Compound; Symmetry; System; experimental value; Functional; Remark; Result
Li3Co4Ni3Ga8; Cmmm; double counting: fixed, bands: r2scan, kelvin: 600; -; r²SCAN+DMFT at 600 K with a fixed double counting; -; magnetic ions' share of the states at the poorer edge of the gap by DMFT, taken as 0 if there is no gap or a wide band sets it 0.00 %
rhodium vanadate (RhVO₄); Cmcm; calculated at 300 K; -; r²SCAN; -; "cubic forces at classical thermal displacements percent of harmonic 14; four phonon percent of heat carrying phonons scattering 3; tunnelling percent of conductivity 1"
C₁₄H₂₄Sn₂; C2/m; -; -; HSE06+D3; doubtful; mean electron effective mass 2.36 m_e
lanthanum ruthenium germanide (LaRu₂Ge₂); I4/mmm; (100) face, 4.3 Å thick; -; WC; doubtful: it includes the strain energy of another functional's geometry; surface energy 1.81 J/m2
KLiO2; P63/mmc; -; -; r²SCAN; -; net magnetic moment 0.00 μB/atom
barium platinum zinc germanide (BaPtZn₂Ge); I4mm; -; -; PET-OMat-S (machine-learned potential); -; formation energy -0.51 eV/atom
calcium silver selenide (CaAg₂Se₂); P-3m1; Cd substituting for Ag, site fraction 1/12; -; HSE06; doubtful: the k-mesh, or the interpolation on it, may be too coarse; substitution energy 0.89 eV
Sc₃FeSn₃ intermetallic; C2/m; -; -; r²SCAN; -; sizes of spin moments (with spin-orbit coupling, Fe) 2.53 μB
calcium stannate (CaSnO₃); -; (110) surface slab, ≈12-Å-thick layer with the outermost Ca substituted by Ba, indices in the ordered crystal's lattice basis; -; PBEsol; -; "mean distance to the nearest neighbour 2.098 Å; height between the outermost atoms 12.02 Å; distance from a replaced site to the nearest atom of the rest of the film 2.412 Å"
AgBi2Se3Cl; P21/m; -; -; PBEsol+D3; -; "calculated widest gap near the Fermi level 0.519 eV; calculated gap between filled and empty levels 0.519 eV"
rock-salt YSe; Fm-3m; (111) surface, ending in Se over Y; -; r²SCAN; -; work function 4.94 eV
V₁₄MoRh intermetallic; P4/mmm; -; -; r²SCAN; -; "magnetisation 0.086 T; spin polarisation at Fermi level -18 %"
zinc sulfide (ZnS); -; migration of the Li interstitial, zinc-blende, singly positive; -; RPA+ on r²SCAN's orbitals; this method missed its lab check; migration barrier (in all three dimensions) 0.61 eV
SbAlCl₆; C2/m; -; -; r²SCAN+D3(BJ); doubtful; mean electron effective mass 5.33 m_e
Li8Ca5MgSi4N12; P2/m; gap: HSE06, wavelength: 589, thickness: 500; -; r²SCAN; -; calculated Kane energy of the transition across the least direct gap 0.00 eV
Co₃Sn(PO₄)₄; Pm; -; -; r²SCAN+U; -; "gap slope with pressure -23.3 meV/GPa; calculated gap slope with log volume 1.42 eV; calculated least direct gap slope with log volume 1.12 eV; log moment slope with log volume 0.03; hydrostatic bulk modulus 61.2 GPa"
non-crystalline Al₂₁.₄Hf₁₅.₅O₆₃.₁; -; -; -; r²SCAN+rVV10; "a learned potential made the glass; this method failed its lab check; its conductivities tend to be low"; Allen-Feldman thermal conductivity (600 K) 1.18 W/(m K)
TiPdSb; P-62m; -; -; r²SCAN; -; net magnetic moment 0.00 μB/atom
Rb₂TeO₂F₄; I4/m; -; -; HSE06; doubtful: two programs disagree under PBEsol; "lattice constant a 6.005 Å; lattice constant c 10.01 Å; shortest distance from Te to its first shell of neighbours 1.801 Å; longest distance from Te to its first shell of neighbours 1.935 Å"
barium lead tungsten oxide (BaPbWO₆); P312; -; -; HSE06; -; lowest optical phonon at the zone centre (negative if imaginary) 31.97 cm⁻¹
Mg₅TeSe₄(001) surface; I-4m2; terminated by a half layer of Te over Mg, from the bulk band edges; -; HSE06; -; surface electron affinity 4.67 eV
ZnGa₂SiAs₄; I-42m; -; -; r²SCAN; signs depend on the cell's orientation; "Pockels coefficient (r63) 2.47 pm/V; Pockels coefficient (r41) 2.44 pm/V"
V₆NiIr₅ intermetallic; P2/m; -; -; r²SCAN; -; "plasma frequency 3.66 eV; rms Fermi velocity 3.03 ×10⁵ m/s; resistivity times mean free path 12.6 ×10⁻¹⁶ Ω m²; lowest plasma frequency 3.02 eV; highest plasma frequency 4.13 eV; resistivity times mean free path along best axis 10.4 ×10⁻¹⁶ Ω m²"
PdTe; R-3m; -; PdTe (NiAs-type hexagonal, P63/mmc): Debye temperature 213 K (single crystal, calorimetric, low-temperature specific heat); r²SCAN+rVV10; metallic, and in good metals electrons carry most of the heat; "bulk over shear modulus 3.71; longitudinal sound speed 3.14 km/s; transverse sound speed 1.40 km/s; mean sound speed 1.58 km/s; Debye temperature 166 K; minimum lattice thermal conductivity 0.41 W/(m K)"
Y5Cu4In; P4/mmm; -; -; r²SCAN; -; "interband ε2 (0.5 eV) 61; interband ε2 (0.75 eV) 40; interband ε2 (1 eV) 21; interband ε2 (1.25 eV) 15; interband ε2 (1.5 eV) 12; interband ε2 (2 eV) 11"
Ba₃Ca₁₃ intermetallic; P-6m2; -; -; r²SCAN; -; net magnetic moment 0.00 μB/atom
CoMnO4; Pmc21; -; -; HSE06; -; calculated band gap 2.47 eV
YScCu2; P4/mmm; -; -; r²SCAN; -; "width of hyperbolic range 0.00 eV; mean interband ε2 from 800 to 2500 nm 29"
lanthanum molybdenum carbide (La₂Mo₂C₃); C2/m; -; -; r²SCAN; -; "interband ε2 (3 eV) 12; interband ε2 (5 eV) 10"
TiV(PO4)3; R3c; -; -; r²SCAN; -; "gap slope with pressure 7.4 meV/GPa; calculated gap slope with log volume -0.50 eV; hydrostatic bulk modulus 67.3 GPa"
potassium thallium cobalt chloride (KTlCo₂Cl₆); C2/c; -; -; r²SCAN+U+rVV10; -; formation energy -1.27 eV/atom
HfRu₃Al₂ intermetallic; P4/mmm; -; -; r²SCAN; -; "shear modulus 106 GPa; Young's modulus 272 GPa; Poisson ratio 0.29; density 10.2 g/cm³; hydrostatic bulk modulus 213 GPa; universal anisotropy index 0.09"